crystal; symmetry; system; theory; remark; result; measured
AsS; P63mc, hexagonal; -; HSE06+D3(BJ); -; mean Fermi velocity 4.535 10⁵ m/s; -
strontium titanate (110) grown on molybdenum trioxide (100); -; -; r²SCAN+rVV10 with HSE06 band edges; -; "valence offset (film less substrate) 2.15 eV; conduction offset (film less substrate) 2.28 eV"; -
hafnium disilicide contact to N-terminated diamond(001); -; -; r2SCAN; -; interface energy 1.70 J/m²; -
BeBr3Tl; C2/m, monoclinic; -; r²SCAN+rVV10; -; "electron density of states mass 0.54 m_e; effective density of conduction states at 300 K 9.8e+18 per cm³; distance to the next conduction band 0.54 eV; hole mass 2.1 m_e; hole density of states mass 4.6 m_e; effective density of valence states at 300 K 2.5e+20 per cm³"; -
ordered In0.5Al0.5Zr3; P4/mmm, tetragonal; -; PET-OMat-S (machine-learned potential); -; volume 21.7 Å³/atom; -
BFeW; Pnma, orthorhombic; j: 1.1, double counting: fixed, bands: r2scan, kelvin: 600; r²SCAN+DMFT at 600 K with J = 1.1 eV and a fixed double counting, paramagnetic, with an assumed rate for phonons; -; paramagnet's resistivity at 600 K by DMFT 107 μΩ cm; -
Br6KLi2U; C2/c, monoclinic; -; r²SCAN+U; -; magnetisation 0.096 T; -
L12 Al3Sc; -; -; SCAN; -; "isotropic shear modulus 74.5 GPa; isotropic Young's modulus 176 GPa; isotropic Poisson's ratio 0.184; elastic constant C11 195 GPa; elastic constant C12 42.2 GPa; elastic constant C13 42.2 GPa"; shear modulus = 68 GPa, Young's modulus = 166 GPa (L1_2, 298 K), Poisson's ratio = 0.201
cubic Cs3Sb; -; -; r²SCAN+rVV10; -; "elastic constant (C11) 15.3 GPa; elastic constant (C12) 12.4 GPa; elastic constant (C44) 13.0 GPa"; -
IrSi2Zr; Cmcm, orthorhombic; -; r2SCAN; -; "interband ε2 (0.5 eV) 73; interband ε2 (0.75 eV) 43; interband ε2 (1 eV) 30; interband ε2 (1.25 eV) 24; interband ε2 (1.5 eV) 25; interband ε2 (2 eV) 15"; -
As2Cd; I4122, tetragonal; -; r²SCAN with spin–orbit coupling; The undoped crystal's own electrons and holes change the coefficient by 10 μV/K or more up to 10¹⁸ per cm³ at 600 K and up to 10¹⁹ at 900 K, and the second set's often at heavier doping and lower temperature too. Those values, of which some even have their sign reversed, hang on the gap, and on giving electrons and holes the same relaxation time. r2SCAN usually makes a gap too narrow. HSE06 gives these bands a gap of 0.93 eV; "undoped conductivity over relaxation time (300 K) 5.6e-06 ×10¹⁸ per Ω m s; undoped conductivity over relaxation time (600 K) 0.011 ×10¹⁸ per Ω m s; undoped conductivity over relaxation time (900 K) 0.18 ×10¹⁸ per Ω m s"; -
triclinic WO3; P-1; interstitial Cu; HSE06; further charges may be stable; "transition level above valence band (+3/+2) 0.18 eV; transition level below conduction band (+3/+2) 2.79 eV; transition level above valence band (+2/+1) 2.22 eV; transition level below conduction band (+2/+1) 0.75 eV"; -
tetragonal rutile O2Sn; -; Sn-site Ga neighboring Sn-site Al; r2SCAN; the host may rearrange around Al_Sn–Ga_Sn(0); metastable transition level above valence band (0/-1) -0.01 eV; -
CuHfKS3; Cmcm, orthorhombic; -; r²SCAN with spin–orbit coupling; -; r2SCAN gap with the coupling 0.98 eV; band gap = 1.7 eV (powder, diffuse reflectance)
I2KTl; R-3m, rhombohedral; -; r2SCAN; -; volume 44.4 Å³/atom; -
AgCa2; Pnma, orthorhombic; -; r2SCAN; -; "nearest neighbours (Ag–Ag) 2.84 Å; nearest neighbours (Ca–Ag) 3.08 Å"; -
BrClF2Pb2; P4mm, tetragonal; -; r2SCAN; without LO-TO splitting; top optical phonon 284 cm-1; -
LaTe3; Cmcm; -; vdW-DF3-opt2; -; volume 31.9 Å³/atom; -
AgFe(SO4)2; C2/m; (001) surface, ending in half a plane of Ag over O, from the bulk band edges; HSE06; -; surface electron affinity 4.26 eV; -
Au3Ga8Mg3; Immm, orthorhombic; -; r2SCAN; -; energy of formation -0.19 eV/atom; -
BNi8P2; C2/m, monoclinic; -; r2SCAN; -; "width of hyperbolic range 0.00 eV; mean interband ε2 from 800 to 2500 nm 33"; -
GeLaNi; P63/mmc, hexagonal; -; MACE-MPA-0 (machine-learned potential); -; bulk modulus 74 GPa; -
P-3m1 PtSe2(0001) on R-3m Bi2Te3(0001); -; -; r²SCAN+rVV10; -; shortest distance across 3.47 Å; -
AgPd3; Pm-3m, cubic; -2.25% (001) biaxial strain, out-of-plane dimension fixed; r2SCAN; without LO-TO splitting; top optical phonon 234 cm-1; -